* TiPdSi [P63mc]: PBEsol lowest optical phonon at the zone centre (negative if imaginary) 119.9 cm⁻¹
* Au2Tl2I3Br5 [P1]: r²SCAN+rVV10 calculated band gap 0.54 eV
* MgZnS2 [Pmc21], Zn vacancy: r²SCAN with HSE06 band edges (remark: further charges may be stable) emission width at 300 K (electron capture at charge -1) 0.39 eV
* Fr4O5At [I4]: r²SCAN+rVV10 mean electron effective mass 6.40 m_e
* fluorite-type mercury difluoride: HSE06 volume 14.4 Å³/atom; vs observed: volume = 14.17 Å³/atom (diffraction)
* Mg2RuO4 [P4122]: r2SCAN field gradient Vzz (Ru) -5.17 ×10²¹ V/m², field gradient's asymmetry (Ru) 0.23, quadrupole coupling size (Ru) 57.5 MHz, highest NQR line (Ru) 17.1 MHz
* Hf2PtAl2 [P4/mbm]: r2SCAN states at Fermi level with spin-orbit coupling 0.29 per eV per atom, cohesive energy with spin-orbit coupling 5.68 eV/atom
* Sc2S3 (discandium trisulfide) [P-1], Sc-site Sm, 2i, frac. coords. 0.33 0.75 0.75, growth conditions minimizing the defect's E_form: r²SCAN with HSE06 band edges formation energy with Fermi level in mid gap 0.55 eV
* CuMgCl3 [P21/m]: r²SCAN+rVV10 shifted to the HSE06 gap refractive index at 589 nm (perpendicular to the ab plane) 1.78, refractive index at 589 nm (along b) 1.84, refractive index at 589 nm (along a) 1.84
* C8H8DyNO9 [P-1], (100) surface, ending in H (out of HO) over H, H, O (out of HO) and CH, from the bulk band edges: r²SCAN+rVV10 (remark: 4f levels left out) surface electron affinity 2.70 eV
* Pd4B [C2/c], (110) surface, ending in Pd over Pd, Pd and B: r2SCAN work function 4.66 eV
* MgNb2O6 (magnesium metaniobate) [Pbcn], Nb-site W: HSE06 (remark: further charges may be stable) zero phonon line (hole capture at charge 0) 3.86 eV, relaxation energy (hole capture at charge 0) 1.11 eV, mean phonon energy (hole capture at charge 0) 86 meV, lower bound on the Huang Rhys factor (hole capture at charge 0) 12.9, classical barrier to nonradiative capture (hole capture at charge 0) 1.70 eV, emission peak if radiative (hole capture at charge 0) 2.75 eV
* C11H7Cl2NS [P21]: r²SCAN+rVV10 mean Bader basin volume (C) 10.2 Å³, mean Bader basin volume (H) 6.3 Å³, mean Bader basin volume (N) 16.2 Å³, mean Bader basin volume (S) 24.1 Å³, mean Bader basin volume (Cl) 29.0 Å³
* Ba2RhTeO6 [R-3m]: r²SCAN with spin–orbit coupling (remark: The undoped crystal's own electrons and holes change the coefficient by 10 μV/K or more up to 10¹⁸ per cm³ at 900 K, and the second set's often at heavier doping and lower temperature too. Those values hang on the gap, and on giving electrons and holes the same relaxation time. r2SCAN usually makes a gap too narrow. HSE06 gives these bands a gap of 1.47 eV) undoped Seebeck coefficient (a, 600 K) 604 μV/K, undoped Seebeck coefficient (a, 900 K) 421 μV/K, undoped Seebeck coefficient (c, 600 K) -201 μV/K, undoped Seebeck coefficient (c, 900 K) -179 μV/K
* O3-type sodium thiochromite: r2SCAN density 3.23 g/cm³, energy above competing phases -106 meV/atom, cohesive energy 3.89 eV/atom; vs observed: density = 3.3 g/cm³ (caswellsilverite, calculated from cell, X-ray)
* KYP2O7 (potassium yttrium diphosphate) [P21/c]: r2SCAN formation energy -2.90 eV/atom
* ZnBe2Si3N6 [C222]: r2SCAN electronic permittivity by r2SCAN 4.51
* Rb4K2Fe2O5 [Cm], K-site Sr, on 1 of 4 sublattice sites: PBEsol substitution energy -0.56 eV
* BeTe (beryllium telluride) [R-3m]: PBEsol on HSE06 bands with spin–orbit coupling electron mobility at 300 K (mean over directions) 147.5 cm²/(V s), electron mobility at 300 K (in the basal plane) 196.9 cm²/(V s), electron mobility at 300 K (along c) 48.65 cm²/(V s), hole mobility at 300 K (mean over directions) 527.6 cm²/(V s), hole mobility at 300 K (in the basal plane) 761.9 cm²/(V s), hole mobility at 300 K (along c) 58.93 cm²/(V s); vs observed: BeTe (zincblende, F-43m): hole mobility = 20 cm²/(V s) (298 K)
* Cd4MnPd5 [P4/mmm], opposite spins on successive (110) layers: PBEsol net magnetic moment 0.00 μB/atom
* thortveitite-type In2Ge2O7 [C2/m]: r²SCAN+D3(BJ) volume 12.9 Å³/atom; vs observed: volume = 12.73 Å³/atom (300 K, diffraction)
* Ta3TiW2Pt2 [I4mm]: HSE06 formation energy -0.44 eV/atom
* rhombohedral samarium oxide fluoride, calculated at 600 K: r2SCAN lattice thermal conductivity (a) 4.2 W/(m K), lattice thermal conductivity (b) 4.2 W/(m K), lattice thermal conductivity (c) 2.8 W/(m K)
* Ba3Sr2 [R-3m]: r2SCAN (remark: metallic, and in good metals electrons carry most of the heat) bulk over shear modulus 2.20, longitudinal sound speed 2.22 km/s, transverse sound speed 1.18 km/s, mean sound speed 1.32 km/s, Debye temperature 98 K, minimum lattice thermal conductivity 0.16 W/(m K)